DFT results

Measurements on GdAs (Fm-3m) find a = 5.86 Å.
Task: estimate the DFT-PBE result for rock salt GdAs.
Answer: lattice constant a 5.892 Å

Task: estimate the hybrid DFT (HSE06) result for Cd3Cu2ZnO6 (C2).
Answer: formation energy -0.8 eV/atom

Q: What does DFT (r2SCAN) give for A15 Nb₃Te?
A: The states at the Fermi level per eV per atom of its element (Nb 4d) is 0.58, the states at the Fermi level per eV per atom of its element (Te 5s) is 0.040 and the states at the Fermi level per eV per atom of its element (Te 5p) is 0.087.

Task: estimate the DFT (r2SCAN) result for Ag₂GaAlO₄ (I4̄).
Answer: elastic constant (C16) -1.4 GPa

Experiment gives Gd2Zr2O7 (Fd-3m) a Debye temperature of 513 K. Experiment gives Gd2Zr2O7 (alloy, Fm-3m) a longitudinal speed of sound of 6.026 km/s (98.25% dense, ultrasonic reflection), a transverse speed of sound of 3.371 km/s (98.25% dense, ultrasonic reflection) and a mean speed of sound of 3.752 km/s (98.25% dense, ultrasonic reflection).
Q: What does DFT (r2SCAN) give for Gd2Zr2O7 (Fd-3m)?
A: The bulk over shear modulus is 1.86, the longitudinal sound speed is 6.66 km/s, the transverse sound speed is 3.73 km/s, the mean sound speed is 4.15 km/s, the Debye temperature is 520 K and the minimum lattice thermal conductivity is 1.4 W/(m K).

Task: estimate the HSE06 + SOC result for SrYCuTe₃ (Cmcm).
Answer: undoped conductivity over relaxation time (a, 600 K) 0.00038 ×10¹⁸ per Ω m s, undoped conductivity over relaxation time (a, 900 K) 0.017 ×10¹⁸ per Ω m s, undoped conductivity over relaxation time (b, 600 K) 0.00015 ×10¹⁸ per Ω m s, undoped conductivity over relaxation time (b, 900 K) 0.0071 ×10¹⁸ per Ω m s, undoped conductivity over relaxation time (c, 600 K) 0.00023 ×10¹⁸ per Ω m s and undoped conductivity over relaxation time (c, 900 K) 0.0095 ×10¹⁸ per Ω m s

Task: estimate the r2SCAN+rVV10 result for Y₃Sb (P4₂/n).
Answer: log moment slope with log volume 0.12

Task: estimate the r2SCAN with HSE06 band edges result for the point defect Y(La) in bixbyite La₂O₃ (at (0, 0, 0), Wyckoff 8a).
Answer: zero phonon line (electron capture at charge +1) 4.38 eV, relaxation energy (electron capture at charge +1) 1.10 eV, mean phonon energy (electron capture at charge +1) 46 meV, lower bound on the Huang Rhys factor (electron capture at charge +1) 24.0, classical barrier to nonradiative capture (electron capture at charge +1) 2.45 eV and emission peak if radiative (electron capture at charge +1) 3.28 eV